Computed values

Calculations on TaNiSi (No. 11) with r2SCAN yield a reflectance (450 nm) of 49 %, a reflectance (550 nm) of 50 %, a reflectance (633 nm) of 50 % and a reflectance (650 nm) of 50 %.
Calculations on ZrRh4Ga3 (R-3m) with BEEF-vdW (remark: doubtful: it includes the strain energy of another functional's geometry) yield a formation energy of -0.75 eV/atom.
With HSE06, we obtain for PbAt₂ (No. 186) (+1.2% uniaxial deformation along [112̄0]) a calculated band gap of 2.12 eV.
With HSE06, we obtain for a substitutional In atom complexed with Fe at an interstitial site in elemental silicon a binding energy (positive if they attract) (Fermi level at the valence band's top) of 0.66 eV, a binding energy (positive if they attract) (Fermi level at mid-gap) of 0.63 eV, a binding energy (positive if they attract) (Fermi level at the conduction band's bottom) of 0.22 eV and a binding energy (positive if they attract) (between neutral defects) of 1.23 eV.
With r²SCAN+U, we obtain for CrVMoO₆ (No. 102) a shear modulus of 123 GPa, a Young's modulus of 316 GPa, a Poisson ratio of 0.29, a density of 5.27 g/cm³, a hydrostatic bulk modulus of 246 GPa and a universal anisotropy index of 1.2.
Calculations on Sm₃OsO₇ (No. 63) with r2SCAN (remark: has imaginary modes) yield a most imaginary phonon frequency of -45 cm-1 and a highest phonon frequency of 822 cm-1.
Calculations on conduction electrons in BaSrAuN (No. 63) with r²SCAN + SOC (remark: The undoped crystal's own electrons and holes change the coefficient by 10 μV/K or more up to 10¹⁸ per cm³ at 300 K, up to 10²⁰ at 600 K and up to 10²⁰ at 900 K, and the second set's often at heavier doping and lower temperature too. Those values hang on the gap, and on giving electrons and holes the same relaxation time. r2SCAN usually makes a gap too narrow) yield a highest power factor over relaxation time (300 K) of 5.4 ×10¹⁰ W/(m K² s), a highest power factor over relaxation time (600 K) of 13 ×10¹⁰ W/(m K² s) and a highest power factor over relaxation time (900 K) of 21 ×10¹⁰ W/(m K² s).
Calculations on AgBiSnS₃ (No. 11) with r²SCAN+rVV10 yield a distance to the next valence band of 0.31 eV.
Calculations on Ba₂InIrO₆ (No. 12) with r²SCAN shifted to the HSE06 gap yield a calculated onset above band gap of 0.02 eV, an onset of direct absorption at 10 per μm of 1.32 eV, a direct absorption at 589 nm of 0.085 per μm and an efficiency of an ideal solar cell 0.5 μm thick by direct absorption of 23.0 %.
With r²SCAN+rVV10 shifted to the HSE06 gap, we obtain for C₃H₅N₃O₅Sr (No. 46) a refractive index at long wavelengths of 1.73, an electronic permittivity of 2.99, a refractive index at 589 nm of 1.76, a birefringence at long wavelengths of 0.291, a birefringence at 589 nm of 0.315 and a Abbe number of 41.
Calculations on Ga₄Al₃N₇ (No. 160) with PET-OMat-S (machine-learned potential) yield a lowest optical phonon at the zone centre (negative if imaginary) of 79.54 cm⁻¹.
With HSE06, we obtain for GeSb3 (R-3m) (remark: without LO-TO splitting) a highest zone-center phonon of 169 cm-1.
Calculations on BaHf₅Sn₃ (No. 71) (spin-restricted) with r2SCAN yield a formation energy of -0.32 eV/atom.
With r2SCAN, we obtain for Ba₆PdCu (No. 163) a magnetisation of 0.011 T and a spin polarisation at Fermi level of -4 %.
With r²SCAN+rVV10, we obtain for the sodium antimonide (0001) [P6₃/mmc]/tungsten disulfide (0001) [P6₃/mmc] interface a work of separation of 0.354 J/m², a shortest distance across of 3.00 Å and an interface dipole of -1.13 eV.
Calculations on CrRu₂MgZn (No. 59) with r²SCAN+SOC yield a density of states within about 0.4 eV of the Fermi level of 0.683 states/eV per atom.
With vdW-DF-cx, we obtain for ThBiSb (No. 129) a density of 10.35 g/cm³, an energy above competing phases of -11 meV/atom and a states at Fermi level of 0.37 per eV per atom.
With r2SCAN, we obtain for Y3Ni4Al2 (C2/m) (remark: metallic, and in good metals electrons carry most of the heat) a bulk over shear modulus of 2.71, a longitudinal sound speed of 5.12 km/s, a transverse sound speed of 2.54 km/s, a mean sound speed of 2.85 km/s, a Debye temperature of 325 K and a minimum lattice thermal conductivity of 0.83 W/(m K).
With r²SCAN+rVV10, we obtain for the interface between tin(100) and cadmium fluoride (110) (remark: this method failed a lab check: a work of adhesion's change between two substrates) a work of separation of 0.64 J/m², a work of adhesion (at most twice the metal's surface energy) of 0.64 J/m² and a contact angle of 85 degrees.
With r²SCAN+rVV10, we obtain for CaTi2O4-type magnesium chromite a volume of 9.2 Å³/atom. Experiment gives MgCr2O4 (Fd-3m) a volume of 10.32 Å³/atom (293 K, diffraction).
With r2SCAN, we obtain for Y₁₂Co₅Te (No. 71) a Curie Weiss temperature of 280 K.
Calculations on WTi₂S₂Se₄ (No. 8) with rVV10 yield a formation energy of -0.89 eV/atom.
With r2SCAN, we obtain for Sc₂AuZn₂ (No. 8) an absorption of a small sphere in water (400 to 700 nm) of 21 μm²/μm³ and an absorption of a small sphere in water (700 to 1350 nm) of 5.0 μm²/μm³.
Calculations on MnCoAlB2 (Amm2) with r2SCAN yield a quadrupole coupling size (Co) of 21.0 MHz, a highest NQR line (Co) of 4.43 MHz, a field gradient Vzz (Al) of -1.19 ×10²¹ V/m², a field gradient's asymmetry (Al) of 0.02, a quadrupole coupling size (Al) of 4.21 MHz and a highest NQR line (Al) of 1.26 MHz.